Simulation summary

magnesia, S_i diffusion, net charge 0 / RPA+ on HSE06's orbitals (remark: In earlier runs, with structures that HSE06 relaxed itself, its barrier was 1.36 eV, so r2SCAN's may not suit this or the later methods; this method missed its lab check) / migration barrier (in all three dimensions) 1.18 eV
GaPdSn (F-43m) / LDA / lowest optical phonon at the zone centre (negative if imaginary) 136.2 cm⁻¹
Nb5Ta2 (R-3m) / r²SCAN / electrons per atom (filled shells, Ta 5d) 3.9 / band centre from the Fermi level (filled shells, Ta 5d) -1.70 eV / electrons per atom (filled shells, Nb 4d) 4.3 / band centre from the Fermi level (filled shells, Nb 4d) -1.65 eV
MnAlB (Cmcm), double counting: fixed, bands: pbesol, kelvin: 600 / PBEsol+DMFT at 600 K with a fixed double counting / magnetic ions' share of the states at the poorer edge of the gap by DMFT, taken as 0 if there is no gap or a wide band sets it 0.00 % / mean lasting moment of the Mn atoms by DMFT 1.10 μB
Ti3Mo3Sb2 (R32) / GGA-PBEsol / bulk modulus 188 GPa
Hf4VZn3 (P4/mmm) / r²SCAN / elastic constant (C11) 165 GPa / elastic constant (C12) 109 GPa / elastic constant (C13) 102 GPa / elastic constant (C33) 168 GPa / elastic constant (C44) 90.7 GPa / elastic constant (C66) 82.2 GPa
Cu8Sc2TiZr (I4/mmm) / GGA-PBEsol / volume 14.2 Å³ per atom
calcium thioaluminate (Fddd) / HSE06 / calculated band gap 4.58 eV; vs expt.: band gap = 4.63 eV (single crystal, 300 K, optical energy gap)